1. Mn2InCr3Se8 (space group R-3m): r²SCAN and HSE06 high-frequency relative permittivity 8.50, ionic part of the relative permittivity 3.24, refr. index 2.92, birefringence 0.075, normal-incidence reflectance below the band gap 0.239, electronic polarisability 53.9 Å³ per formula unit
2. Li2PdO2 (space group Immm): r2SCAN (remark: without LO-TO splitting) top zone-centre optical mode 623 cm^-1
3. SnSi$_2$ (space group #141): LDA (remark: doubtful: the gap is so narrow that the bands may be crossed or inverted) calculated smallest valence-to-conduction band gap at the same k-point 0.034 eV
4. TlMn$_3$Br$_8$ (space group #166): r²SCAN+U+rVV10 zz component of the Tl electric-field-gradient tensor in its principal axis system 4.64 ×10²¹ V/m², Tl-site field-gradient asymmetry parameter 0.00, zz component of the Mn electric-field-gradient tensor in its principal axis system -1.13 ×10²¹ V/m², Mn-site field-gradient asymmetry parameter 0.75, Mn NQCC (absolute value) 9.02 MHz, highest nuclear quadrupole resonance frequency of manganese 2.48 MHz
5. C24H42As2Cl2Pd (space group P-1): r²SCAN+rVV10 V/N 9.2 A^3/atom
6. Bi2Ru2O7 (space group Fd-3m): r2SCAN max. atomic moment 0.97 μB, volume magnetization μ$_{0M}$ 0.00 T, absolute value of the spin polarization at E$_F$ 0.00 %, energy of the lowest non-ferromagnetic order relative to the ferromagnetic state -78 meV per magnetic atom
7. SrSnO$_3$ (space group #74), [010] axis strained uniaxially by +3.6%: HSE06 V/N 13.5 A^3/atom [measured: unstrained SrSnO3 (Pnma): volume = 13.07 Å³/atom (diffraction)]
8. Ba$_7$PdAu$_4$ (space group #8): r2SCAN stiffness coefficient c$_{44}$ 6.6 GPa, stiffness coefficient c$_{55}$ 8.3 GPa, stiffness coefficient c$_{66}$ 15.6 GPa, stiffness coefficient c$_{15}$ -1.0 GPa, stiffness coefficient c$_{25}$ 0.2 GPa, stiffness coefficient c$_{35}$ 1.3 GPa
9. Sc2S3 (space group Fddd): LDA (remark: doubtful: it includes the strain energy of another functional's geometry) ΔH$_f$ -2.17 eV per atom [measured: formation enthalpy = -1171.5 kJ/mol (298 K)]
10. Tl$_3$MnSn$_2$Se$_6$ (space group #12): r²SCAN+rVV10 6s-projected electron count per Tl site in the occupied bands 1.9, occupied Tl 6s band centre relative to E$_F$ -5.29 eV, 6p-projected electron count per Tl site in the occupied bands 1.0, 3d-projected electron count per Mn site in the occupied bands 5.3, occupied Mn 3d band centre relative to E$_F$ -3.30 eV, 5s-projected electron count per Sn site in the occupied bands 1.4
11. Hf6Rh7Al16 (space group Fm-3m), Al and Rh on each other's sites, charge: 0: r2SCAN formation energy of a pair of neighbouring anti-site defects 1.52 eV
12. Mg$_2$MnRh$_9$ (space group #123): r²SCAN with spin–orbit coupling magnetization due to electron spin 0.24 T
13. InGeMoO$_6$ (space group #102): r²SCAN+U and HSE06 (remark: signs depend on the cell's orientation) piezoelectric modulus d$_{15}$ 7.1 pC/N, piezoelectric modulus d$_{31}$ 0.5 pC/N, piezoelectric modulus d$_{33}$ -1.6 pC/N
14. C$_{14}$H$_{18}$O$_3$ (space group #4): r²SCAN+rVV10 shifted to the HSE06 gap optical absorption edge at 1 μm⁻¹ (direct transitions only) 4.53 eV, calculated energy difference ΔE (absorption onset minus band gap) 0.15 eV, optical absorption edge at 10 μm⁻¹ (direct transitions only) 5.27 eV, α at 589 nm (direct transitions only) 0.00 per μm, theoretical maximum power conversion efficiency of a 0.5 μm thick solar cell from direct absorption 0.0 %
15. (100)-oriented Gd$_3$Os surface (space group #62): r2SCAN surface formation energy 1.07 J/m²
16. SrNiPuO$_6$ (space group #15): r²SCAN+U separation of the two highest valence bands in the VBM spin channel 0.00 eV
17. Tc$_5$CoGe$_2$ (space group #38): r2SCAN calculated energy band gap 0.00 eV
18. LaSi$_5$ (space group #12): r2SCAN stiffness coefficient c$_{44}$ 50.0 GPa, stiffness coefficient c$_{55}$ 49.4 GPa, stiffness coefficient c$_{66}$ 43.1 GPa, stiffness coefficient c$_{15}$ -22.7 GPa, stiffness coefficient c$_{25}$ 5.6 GPa, stiffness coefficient c$_{35}$ -6.2 GPa
19. ScCuSi$_2$ (space group #63): r2SCAN reflectance trough wavelength 630 nm, reflectance at the local minimum of the reflection spectrum 54 %
20. CaBi$_2$HfO$_6$ (space group #146), under biaxial strain of -2.4% in the (0001) plane: BEEF-vdW energy difference ΔE with respect to the unstrained lattice 12.44 meV/atom, half-trace of the in-plane stress tensor (compression negative) -5.303 GPa
21. Ti$_4$NiPd (space group #123): r2SCAN stiffness coefficient c$_{11}$ 247 GPa, stiffness coefficient c$_{12}$ 90.4 GPa, stiffness coefficient c$_{13}$ 129 GPa, stiffness coefficient c$_{33}$ 178 GPa, stiffness coefficient c$_{44}$ 82.2 GPa, stiffness coefficient c$_{66}$ 62.4 GPa
22. (010)-oriented Hf$_3$C$_2$ surface (space group #70): r2SCAN workfunction 3.58 eV
23. YScMn$_2$Ge$_2$C (space group #8): r2SCAN partial DOS of Y 4d states at E$_F$ per eV and Y atom 0.36, partial DOS of Sc 3d states at E$_F$ per eV and Sc atom 0.46, partial DOS of Mn 3d states at E$_F$ per eV and Mn atom 0.64, partial DOS of Ge 4s states at E$_F$ per eV and Ge atom 0.018, partial DOS of Ge 4p states at E$_F$ per eV and Ge atom 0.22, partial DOS of C 2p states at E$_F$ per eV and C atom 0.074
24. Fe3Pd2Pt (space group Cmmm): r²SCAN with spin-orbit coupling, self-consistent self-consistent r2SCAN magnetocrystalline anisotropy constant K 2.05 MJ/m³, self-consistent r2SCAN magnetic anisotropy energy per magnetic atom 0.352 meV